Formula & Space group & System & Theory & Remark & Result & experiment \\
\hline
Ta$_{12}$O$_{29}$ & C2/m & - & r²SCAN & - & V/N 14 Å3/atom & - \\
Pm-3m YB6(110) on Fm-3m AgCl(100) & - & - & r2SCAN+rVV10 & this method failed a lab check: work of separation & work of separation W$_{sep}$ 1.49 J/m2 & - \\
Ca$_2$ZnSbAs & P2$_1$/m & - & r2SCAN+rVV10 & - & m*$_{DOS}$ (electrons) 2.1 m_0; N$_C$ (300 K) 7.6e+19 per cm³; splitting between the lowest and second-lowest conduction bands 0.00 eV; effective mass (holes) 0.22 m_0; effective hole mass for density of states calculations 0.34 m_0; VB effective density of states at 300 K 5e+18 per cm³ & - \\
C7H10N2O2 & P-1 & at 4 GPa & r2SCAN+rVV10 & - & V/N 7 Å3/atom & C7H10N2O2 (P-1) at ambient pressure: volume 8.66 Å³/atom (150 K, diffraction) \\
Ba$_3$Au$_4$In$_4$ & Immm & - & r²SCAN & - & In 5p orbital occupancy per atom 2.4; centre of gravity of the occupied In 5p states with respect to the Fermi energy -2.75 eV & - \\
MgGaAlSe$_4$ & I$\bar{4}$ & electron carriers & r2SCAN + SOC & - & highest power factor normalised by the relaxation time at 300 K with a Seebeck coefficient of magnitude no less than 100 microvolts per K 2.0 ×10¹⁰ W/(m K² s); highest power factor normalised by the relaxation time at 600 K with a Seebeck coefficient of magnitude no less than 100 microvolts per K 17 ×10¹⁰ W/(m K² s) & - \\
silver tellurite & P2$_1$/c & - & r²SCAN & - & lattice vibrational free energy at 50 K 42 meV per atom; lattice vibrational free energy at 100 K 36 meV per atom; lattice vibrational free energy at 200 K 13 meV per atom; lattice vibrational free energy at 298 K -18 meV per atom; lattice vibrational free energy at 600 K -156 meV per atom; lattice vibrational free energy at 1000 K -396 meV per atom & - \\
YIn$_2$IO$_8$ & Cmmm & - & r2SCAN + SOC & - & r²SCAN energy gap with spin-orbit interaction 0.84 eV & - \\
Ga$_5$Al$_3$Sb$_8$ & P3m1 & - & GGA-PBEsol & - & enthalpy of formation -0.1 eV per atom & - \\
GaAs$_{0.5}$P$_{0.5}$/Hg$_{0.125}$Zn$_{0.875}$S$_{0.6875}$Se$_{0.3125}$ interface (substrate: AlP$_{0.875}$Sb$_{0.125}$(110)) & - & - & HSE06 + SOC & this method failed a lab check: barrier for electrons & CBO (Hg$_{0.125}$Zn$_{0.875}$S$_{0.6875}$Se$_{0.3125}$ − GaAs$_{0.5}$P$_{0.5}$) -0.540 eV & - \\
MgZr2Al & P4/mmm & - & r²SCAN & - & enthalpy of formation -0.2 eV per atom & - \\
YbCuAl$_2$ & R$\bar{3}$m & - & r²SCAN & - & electric field gradient (EFG) V$_{zz}$ at aluminum nuclei -0.90 ×10²¹ V/m²; EFG asymmetry (Al) 0.71; magnitude of the Al quadrupole coupling constant 3.18 MHz; frequency of the uppermost Al NQR line 0.883 MHz & - \\
LaIn5Al & P4/mmm & - & r²SCAN & - & volume-normalized absorption cross section of a small nanosphere in water (400–700 nm) 15 μm²/μm³; volume-normalized absorption cross section of a small nanosphere in water (700–1350 nm) 2.7 μm²/μm³ & - \\
ScCuIn & P6$_3$/mmc & - & HSE & - & bulk elastic modulus 83 GPa & - \\
Ta2Cu & I4/mmm & on the lattice of Ta2Pt & r²SCAN & - & lowest zone-center optical phonon frequency (negative if imaginary) 88.32 1/cm & - \\
KTi3Bi5 & P6/mmm & - & r2SCAN+rVV10 & - & Ti 3d contribution to N(E$_F$) in states per eV per Ti atom 0.89; Bi 6s contribution to N(E$_F$) in states per eV per Bi atom 0.014; Bi 6p contribution to N(E$_F$) in states per eV per Bi atom 0.30 & - \\